At the r²SCAN+rVV10 level, NiAsTe in P213, no. 198 shows a volume per atom of 18.5 Å3/atom.

At the HSE06 level, PbBaBr3Cl in Pmc21, no. 26 shows a calculated direct band gap of 4.17 eV and a calculated band-gap energy (incl. SOC) of 3.35 eV.

According to r²SCAN+rVV10, ThGeTe in I4/mmm, no. 139 has a volume per atom of 27.1 Å3/atom.

Experiment gives Eu2SiO4 (P21/c) a band gap of 2.5 eV (295 K, optical absorption edge). According to r2SCAN, europium orthosilicate in P21, no. 4 has a calculated energy gap of 0.48 eV.

At the r²SCAN+D3(BJ) level, a sheet of W2Mo3S3Se7 in Cm (1 layer) shows an average nearest-neighbour interatomic distance of 2.466 Å, a separation of the outermost nuclei along the surface normal of 3.434 Å, a length of lattice vector a of 3.263 Å and a unit-cell parameter b of 28.22 Å.

In experiments on PbS (Fm-3m), the linear thermal expansion coefficient is 20.3 10⁻⁶/K (300 K). At the LDA level, galena (PbS) in Fm-3m (remark: doubtful) shows an average linear CTE at room temperature of 17.76 ppm/°C.

At the r2SCAN level, MoVC2 in P-3m1 shows a formation energy of -0.15 eV atom⁻¹.

According to PBEsol, ZrCo2Si2 in I4/mmm, no. 139 (pressure: 10 GPa) has a compression modulus of 243 GPa.